Calculated properties

Within DFT (PBEsol), the zirconium manganese germanide ZrMn6Ge6 (P6/mmm, #191) is found to have a lattice constant a of 5.047 angstrom, a c of 8.010 angstrom, a mass density of 8.050 g/cc, a mean nearest-neighbor separation of 2.506 angstrom and a shortest interatomic distance of 2.471 angstrom. As measured, it has a = 5.155, c = 8.126 Å (powder, X-ray diffraction).
Within r2SCAN meta-GGA, La5RuAg2 intermetallic (Pbam, #55) is found to have a 5d-projected electron count per La site in the occupied bands of 2.2, an occupied La 5d band center relative to the Fermi level of -1.46 eV, a 4f-projected electron count per La site in the occupied bands of 0.1, an occupied La 4f band center relative to the Fermi level of -1.52 eV, a 4d-projected electron count per Ru site in the occupied bands of 7.3 and an occupied Ru 4d band center relative to the Fermi level of -2.21 eV.
Zr6AuIn intermetallic (Pm-3, #200) was studied in r2SCAN meta-GGA, where its TCR at room temperature equals 0.36 % per K, its ρ(77 K) equals 8.2 μΩ·cm, its electrical resistivity ρ at room temperature of a 8 nm wire oriented along the most favourable of the three axes equals 68 μΩ·cm, its electronic mean free path λ at room temperature weighted by contribution to the current equals 4.2 nm, its Drude relaxation time at room temperature equals 9.9 fs and its carrier thermal conductivity at room temperature according to the Wiedemann–Franz law equals 15 W m-1 K-1.
Within r2SCAN+U+rVV10, the potassium cadmium iron chloride K2CdFeCl6 (P-1, #2) is found to have a Vzz at the K nucleus of -1.20 ×10²¹ V/m², a η of the EFG at K of 0.17, an absolute value of eQV_zz/h at the potassium nucleus of 1.75 MHz, a highest nuclear quadrupole resonance frequency of potassium of 0.877 MHz, a Vzz at the Cd nucleus of -2.62 ×10²¹ V/m² and a η of the EFG at Cd of 0.20.
the tantalum palladium sulfide Ta2PdS6 (C2/m, #12) was studied in r2SCAN+rVV10, where its elastic tensor component C44 equals 23.7 GPa, its elastic tensor component C55 equals 19.0 GPa, its elastic tensor component C66 equals 11.0 GPa, its elastic tensor component C15 equals 5.2 GPa, its elastic tensor component C25 equals 2.6 GPa and its elastic tensor component C35 equals 19.9 GPa.
Within r2SCAN+SOC, HfTaAg intermetallic (P4/nmm, #129) is found to have an electronic density of states near the Fermi level (within about 0.4 eV) of 0.794 states/eV per atom.
Hg7S3Te4 (R3m, #160) was studied in DFT (PBEsol), where its formation energy per atom equals -0.12 eV per atom.
GeS (Amm2, #38) was studied in r2SCAN+rVV10, where its imaginary part of the dielectric constant due to interband transitions at 3 eV equals 17 and its imaginary part of the dielectric constant due to interband transitions at 5 eV equals 11.
Mg2CdTeSe2 (Cmc2_1, #36) (at 300 kelvin) was studied in r2SCAN+rVV10, where its grain-interior phonon thermal conductivity parallel to a at 100 nm grain size equals 1.9 W m-1 K-1, its lattice contribution to the thermal conductivity along b within one grain of size 100 nm equals 2.2 W m-1 K-1 and its phonon thermal conductivity in the c direction inside one 100 nm grain equals 2.9 W m-1 K-1.
SrSb2F12 (C2) was studied in r2SCAN+rVV10, where its monolayer electron affinity equals 5.19 eV, its monolayer thickness excluding van der Waals radii equals 7.20 angstrom, its basal spacing of the crystal equals 9.53 angstrom and its minimum interatomic separation between neighbouring layers equals 2.79 angstrom.
Within PET-OMat-S (machine-learned potential), ordered Ta2W0.5Mo0.5 (P4/mmm, #123) is found to have a lowest zone-center optical phonon frequency (negative if imaginary) of 51.23 1/cm.
Within HSE06 hybrid DFT, ordered AlP0.25As0.5Sb0.25 (I-42m, #121) (+2% [100] uniaxial strain) is found to have a mean atomic volume of 23.8 Å³ per atom.
Within M11, ordered Sn0.125Si0.875 (I-42m, #121) is found to have a calculated smallest valence-to-conduction band gap at the same k-point of 5.166 eV.
Hg2Mo2TeO9 (P21/c) was studied in r2SCAN meta-GGA, where its energy above the convex hull equals 3 meV per atom, its atomisation energy per atom equals 4.37 eV per atom, its mass density equals 6.79 g/cc and its ΔEf with SOC equals -1.502 eV per atom.
TiNbMoPt intermetallic (F-43m, #216) (with the lattice vectors of TiNbMoCo) was studied in SCAN, where its electronic density of states near the Fermi level (within about 0.2 eV) equals 0.805 states/eV per atom and its avg. Fermi velocity vF equals 3.640 10⁵ m/s.
Within HSE06 with spin–orbit coupling, AlSb0.25P0.75/GaAs, (001) orientation, at the in-plane lattice constant of GaAs is found to have a valence band discontinuity ΔEv (positive if higher in the first layer) of -0.356 eV, a calculated bandgap of the first layer of 1.50 eV and a calculated bandgap of the second layer of 1.30 eV.